Computed values

formula; space group; theory; result; lab value
CaCu2Zn3; No. 191; PBEsol; "electron-phonon resistivity at 300 K along the direction of highest conductivity 6.59 μΩ·cm; ρ_max/ρ_min over crystal directions 1.65; resistivity of a square wire of width 8 nm at 300 K 12.9 μΩ·cm"; -
Li4Pd2HF; P-6m2; r²SCAN; "electron-phonon resistivity at 300 K along the direction of highest conductivity 3.54 μΩ·cm; ρ_max/ρ_min over crystal directions 60.94; Ziman resistivity ρe-ph at T = 77 K (r²SCAN) 0.80 μΩ·cm; temperature coefficient of resistivity (TCR) due to electron-phonon scattering at 300 K, calculated with r2SCAN 0.38 % per K; τ_Drude (300 K, r2SCAN) 38.2 fs; r2SCAN plasma frequency 4.93 eV"; -
LaIrP; No. 109; PBEsol; "electron-phonon resistivity at 300 K along the direction of highest conductivity 113.38 μΩ·cm; ρ_max/ρ_min over crystal directions 1.02; resistivity of a square wire of width 8 nm at 300 K 130.5 μΩ·cm"; -
Sc2PbC; No. 194; r²SCAN; "electron-phonon resistivity at 300 K along the direction of highest conductivity 18.01 μΩ·cm; ρ_max/ρ_min over crystal directions 11.40; Ziman resistivity ρe-ph at T = 77 K (r²SCAN) 4.82 μΩ·cm; temperature coefficient of resistivity (TCR) due to electron-phonon scattering at 300 K, calculated with r2SCAN 0.37 % per K; τ_Drude (300 K, r2SCAN) 9.0 fs; r2SCAN plasma frequency 4.60 eV"; -
beta-LiAl; -; PBEsol; "electron-phonon resistivity at 300 K along the direction of highest conductivity 35.23 μΩ·cm; ρ_max/ρ_min over crystal directions 1.00; phonon-limited electrical resistivity at 77 K from the Ziman formula 4.40 μΩ·cm; phonon-limited temperature coefficient of resistivity α (300 K) 0.39 % per K; Drude scattering time τ at 300 K 14.9 fs; unscreened plasma energy ħω_p calculated with the PBEsol functional 3.06 eV"; -
SrSnP; P4/nmm; PBEsol; "electron-phonon resistivity at 300 K along the direction of highest conductivity 26.04 μΩ·cm; ρ_max/ρ_min over crystal directions 4.76; phonon-limited electrical resistivity at 77 K from the Ziman formula 7.42 μΩ·cm; phonon-limited temperature coefficient of resistivity α (300 K) 0.35 % per K; Drude scattering time τ at 300 K 8.1 fs; unscreened plasma energy ħω_p calculated with the PBEsol functional 4.13 eV"; -
MoP2; No. 36; PBEsol; "electron-phonon resistivity at 300 K along the direction of highest conductivity 29.69 μΩ·cm; ρ_max/ρ_min over crystal directions 1.96; phonon-limited electrical resistivity at 77 K from the Ziman formula 2.92 μΩ·cm; phonon-limited temperature coefficient of resistivity α (300 K) 0.43 % per K; Drude scattering time τ at 300 K 29.2 fs; unscreened plasma energy ħω_p calculated with the PBEsol functional 2.02 eV"; -
B2 RhAl; -; PBEsol; "electron-phonon resistivity at 300 K along the direction of highest conductivity 4.41 μΩ·cm; ρ_max/ρ_min over crystal directions 1.00; phonon-limited electrical resistivity at 77 K from the Ziman formula 0.52 μΩ·cm; phonon-limited temperature coefficient of resistivity α (300 K) 0.39 % per K; Drude scattering time τ at 300 K 45.8 fs; unscreened plasma energy ħω_p calculated with the PBEsol functional 4.92 eV"; -
η-Ti3N2; -; r²SCAN; "electron-phonon resistivity at 300 K along the direction of highest conductivity 30.25 μΩ·cm; ρ_max/ρ_min over crystal directions 1.70; Ziman resistivity ρe-ph at T = 77 K (r²SCAN) 2.53 μΩ·cm; temperature coefficient of resistivity (TCR) due to electron-phonon scattering at 300 K, calculated with r2SCAN 0.463 % per K; τ_Drude (300 K, r2SCAN) 14.6 fs; r2SCAN plasma frequency 2.84 eV"; -
Sc3SnB; Pm-3m; PBEsol; "electron-phonon resistivity at 300 K along the direction of highest conductivity 53.67 μΩ·cm; ρ_max/ρ_min over crystal directions 1.00; phonon-limited electrical resistivity at 77 K from the Ziman formula 6.16 μΩ·cm; phonon-limited temperature coefficient of resistivity α (300 K) 0.41 % per K; Drude scattering time τ at 300 K 33.9 fs; unscreened plasma energy ħω_p calculated with the PBEsol functional 1.64 eV"; -
Pt2CuZn; No. 123; PBEsol; "electron-phonon resistivity at 300 K along the direction of highest conductivity 4.24 μΩ·cm; ρ_max/ρ_min over crystal directions 1.28; phonon-limited electrical resistivity at 77 K from the Ziman formula 0.96 μΩ·cm; phonon-limited temperature coefficient of resistivity α (300 K) 0.35 % per K; Drude scattering time τ at 300 K 23.4 fs; unscreened plasma energy ħω_p calculated with the PBEsol functional 6.50 eV"; -
LiAl2; No. 139; PBEsol; "electron-phonon resistivity at 300 K along the direction of highest conductivity 5.91 μΩ·cm; ρ_max/ρ_min over crystal directions 2.44; phonon-limited electrical resistivity at 77 K from the Ziman formula 0.77 μΩ·cm; phonon-limited temperature coefficient of resistivity α (300 K) 0.39 % per K; Drude scattering time τ at 300 K 11.3 fs; unscreened plasma energy ħω_p calculated with the PBEsol functional 7.67 eV"; -
LuZrTcZn; No. 99; PBEsol; "electron-phonon resistivity at 300 K along the direction of highest conductivity 21.59 μΩ·cm; ρ_max/ρ_min over crystal directions 1.11; phonon-limited electrical resistivity at 77 K from the Ziman formula 3.92 μΩ·cm; phonon-limited temperature coefficient of resistivity α (300 K) 0.35 % per K; Drude scattering time τ at 300 K 9.7 fs; unscreened plasma energy ħω_p calculated with the PBEsol functional 4.74 eV"; -
tetragonal MoSi2; -; PBEsol; "electron-phonon resistivity at 300 K along the direction of highest conductivity 11.62 μΩ·cm; ρ_max/ρ_min over crystal directions 1.43; resistivity of a square wire of width 8 nm at 300 K 23.3 μΩ·cm"; -
Ca2N; No. 164; PBEsol; "electron-phonon resistivity at 300 K along the direction of highest conductivity 6.73 μΩ·cm; ρ_max/ρ_min over crystal directions 15.77; phonon-limited electrical resistivity at 77 K from the Ziman formula 0.87 μΩ·cm; phonon-limited temperature coefficient of resistivity α (300 K) 0.41 % per K; Drude scattering time τ at 300 K 66.3 fs; unscreened plasma energy ħω_p calculated with the PBEsol functional 2.75 eV"; Ca2N (R-3m): plasma energy 2.78 eV (Drude-Lorentz fit to reflectivity)
ThSb2; No. 129; PBEsol; "electron-phonon resistivity at 300 K along the direction of highest conductivity 15.10 μΩ·cm; ρ_max/ρ_min over crystal directions 2.29; phonon-limited electrical resistivity at 77 K from the Ziman formula 3.64 μΩ·cm; phonon-limited temperature coefficient of resistivity α (300 K) 0.35 % per K; Drude scattering time τ at 300 K 13.0 fs; unscreened plasma energy ħω_p calculated with the PBEsol functional 4.50 eV"; -
Ni3Si; No. 221; PBEsol; "electron-phonon resistivity at 300 K along the direction of highest conductivity 36.41 μΩ·cm; ρ_max/ρ_min over crystal directions 1.00; phonon-limited electrical resistivity at 77 K from the Ziman formula 5.11 μΩ·cm; phonon-limited temperature coefficient of resistivity α (300 K) 0.37 % per K; Drude scattering time τ at 300 K 40.5 fs; unscreened plasma energy ħω_p calculated with the PBEsol functional 1.82 eV"; -
Sc2OsAg2; No. 139; PBEsol; "electron-phonon resistivity at 300 K along the direction of highest conductivity 9.31 μΩ·cm; ρ_max/ρ_min over crystal directions 2.31; phonon-limited electrical resistivity at 77 K from the Ziman formula 2.40 μΩ·cm; phonon-limited temperature coefficient of resistivity α (300 K) 0.364 % per K; Drude scattering time τ at 300 K 20.4 fs; unscreened plasma energy ħω_p calculated with the PBEsol functional 4.00 eV"; -
SrMg4Zn; No. 63; r²SCAN; "electron-phonon resistivity at 300 K along the direction of highest conductivity 7.01 μΩ·cm; ρ_max/ρ_min over crystal directions 7.62; Ziman resistivity ρe-ph at T = 77 K (r²SCAN) 1.75 μΩ·cm; temperature coefficient of resistivity (TCR) due to electron-phonon scattering at 300 K, calculated with r2SCAN 0.359 % per K; τ_Drude (300 K, r2SCAN) 20.0 fs; r2SCAN plasma frequency 4.85 eV"; -
γ-ZrH; -; r²SCAN; "electron-phonon resistivity at 300 K along the direction of highest conductivity 14.66 μΩ·cm; ρ_max/ρ_min over crystal directions 2.54; Ziman resistivity ρe-ph at T = 77 K (r²SCAN) 3.92 μΩ·cm; temperature coefficient of resistivity (TCR) due to electron-phonon scattering at 300 K, calculated with r2SCAN 0.36 % per K; τ_Drude (300 K, r2SCAN) 12.8 fs; r2SCAN plasma frequency 3.94 eV"; -
Ni2Al2Ge; No. 164; PBEsol; "electron-phonon resistivity at 300 K along the direction of highest conductivity 6.17 μΩ·cm; ρ_max/ρ_min over crystal directions 2.79; phonon-limited electrical resistivity at 77 K from the Ziman formula 0.94 μΩ·cm; phonon-limited temperature coefficient of resistivity α (300 K) 0.382 % per K; Drude scattering time τ at 300 K 21.5 fs; unscreened plasma energy ħω_p calculated with the PBEsol functional 5.39 eV"; -
Ba2CdZn; Fm-3m; PBEsol; "electron-phonon resistivity at 300 K along the direction of highest conductivity 25.23 μΩ·cm; ρ_max/ρ_min over crystal directions 1.00; phonon-limited electrical resistivity at 77 K from the Ziman formula 5.74 μΩ·cm; phonon-limited temperature coefficient of resistivity α (300 K) 0.339 % per K; Drude scattering time τ at 300 K 8.4 fs; unscreened plasma energy ħω_p calculated with the PBEsol functional 4.81 eV"; -
Li3PdH3; No. 123; r²SCAN; "electron-phonon resistivity at 300 K along the direction of highest conductivity 16.65 μΩ·cm; ρ_max/ρ_min over crystal directions 4.29; Ziman resistivity ρe-ph at T = 77 K (r²SCAN) 2.40 μΩ·cm; temperature coefficient of resistivity (TCR) due to electron-phonon scattering at 300 K, calculated with r2SCAN 0.518 % per K; τ_Drude (300 K, r2SCAN) 24.1 fs; r2SCAN plasma frequency 3.01 eV"; -
KSr2Cu2I2; P-6m2; PBEsol; "electron-phonon resistivity at 300 K along the direction of highest conductivity 18.83 μΩ·cm; ρ_max/ρ_min over crystal directions 39.42; resistivity of a square wire of width 8 nm at 300 K 35.7 μΩ·cm"; -